YBaCuFeO5 in P4mm; PET-OMat-S (machine-learned potential) (remark: not the ground state; without LO-TO splitting); highest-frequency Γ mode without LO–TO splitting: 599 cm⁻¹; vs experimental value: YBaCuFeO5 (alloy, P4/mmm): highest zone-centre phonon 675 cm⁻¹ (300 K, Raman)
Pt2AuGa in P4/mmm; DFT-r2SCAN; N(E_F) including spin-orbit coupling: 0.24 per eV per atom
TmNi4P2 in P4_2/mnm; DFT-r2SCAN; Drude plasma frequency: 2.7 eV; ⟨v_F²⟩^(1/2): 0.23 ×10⁶ m/s; logarithmic average phonon frequency ω_log: 21 meV; α²F(ω)/ω-weighted RMS phonon energy: 26 meV; EPC constant λ × second moment of the phonon energy ⟨ω²⟩: 200 meV²; energy below which phonons contribute 50% of the EPC constant λ: 21 meV
ZnAlSbSe in R3m; r2SCAN+SOC; hole effective mass (harmonic mean over directions): 0.199 m₀
cubic double perovskite Ba2MgWO6; r2SCAN shifted to the HSE06 gap; E_onset (direct absorption, α = 10/μm): 4.95 eV; coefficient of direct absorption for 589 nm light: 0.00 per μm; photovoltaic efficiency limit of a 0.5 μm film from direct optical transitions: 0.0 %
Zn2Cr3O8 in P-1; r2SCAN+U; 300 K effective density of valence-band states N_V: 7.8e+19 per cm³; VB1–VB2 splitting in the spin channel of the VBM: 0.17 eV; absolute energy difference between the majority- and minority-spin VBMs: 0.95 eV
MgCd3Te4 in P-43m; r2SCAN+rVV10 and r2SCAN; electron Fröhlich coupling constant: 0.392; binding energy of the electron polaron: 8.6 meV; electron polaron mass: 0.13 m₀; Fröhlich coupling constant α for holes: 0.904; hole polaron stabilization energy: 20 meV; hole effective mass including the polaron correction: 0.84 m₀
Co2NiIrGa4 in R-3m; DFT-r2SCAN (remark: metallic, and in good metals electrons carry most of the heat); K/G: 2.56; compressional wave velocity: 5.09 km/s; transverse speed of sound: 2.58 km/s; average acoustic velocity: 2.89 km/s; Debye temperature θ_D: 370 K; lower limit of lattice thermal conductivity: 1.1 W/m·K
La2MgAg3Sn4 in P-4m2; DFT-r2SCAN; NN Ag–Sn separation: 2.66 angstrom; NN Mg–Sn separation: 2.85 angstrom; NN La–Sn separation: 3.49 angstrom
Mg2Ti3O8 in P63mc; DFT-r2SCAN (remark: has imaginary modes); largest imaginary phonon frequency: -84 cm⁻¹; upper limit of the phonon spectrum: 767 cm⁻¹; maximum longitudinal phonon frequency at the Gamma point: 767 cm⁻¹
MgLaNi2As2 in P-3m1; DFT-HSE06; density of electronic states g(E) within roughly 0.2 eV on either side of the Fermi level: 0.349 states/eV per atom; Voigt–Reuss–Hill shear modulus: 57.25 GPa; VRH-averaged elastic modulus E: 146.4 GPa; c11: 212.3 GPa; c12: 75.43 GPa; c13: 65.49 GPa
BeZn2STe2 in P6_3mc, +1.5% (11-20) biaxial strain; DFT-PBEsol; min. optical phonon freq. at Γ (imag. as negative): 29.21 cm⁻¹
C4H8B8N2 in C2/c; r2SCAN+rVV10; EFG V_zz (N): -8.41 ×10²¹ V/m²; asymmetry parameter η of the N EFG tensor: 0.03; absolute value of the nuclear quadrupole coupling constant of nitrogen: 4.16 MHz; position of the highest-frequency peak in the nitrogen NQR spectrum: 3.15 MHz
NaDyNiWO6 in P21; r2SCAN+U and HSE06; static dielectric constant: 15.5
Na2PdC2 in P-3m1, conduction-band electrons; HSE06 + SOC; Seebeck coefficient (1e+18 cm⁻³ doping, 600 K): -523 uV/K; Seebeck coefficient (1e+19 cm⁻³ doping, 600 K): -327 uV/K; Seebeck coefficient (1e+20 cm⁻³ doping, 600 K): -148 uV/K; Seebeck coefficient (1e+21 cm⁻³ doping, 600 K): -42 uV/K
Ba2MgAu3Sb4 in P-4m2; r2SCAN+rVV10; free-carrier plasma energy without interband screening: 3.91 eV; minimum unscreened plasma energy over polarizations: 0.77 eV; lowest bulk plasmon energy: 11.51 eV; solar absorptance α_s (opaque): 51 %; visible light transmission (VLT) through a 10 nm film: 27 %; width of the hyperbolic frequency range: 0.80 eV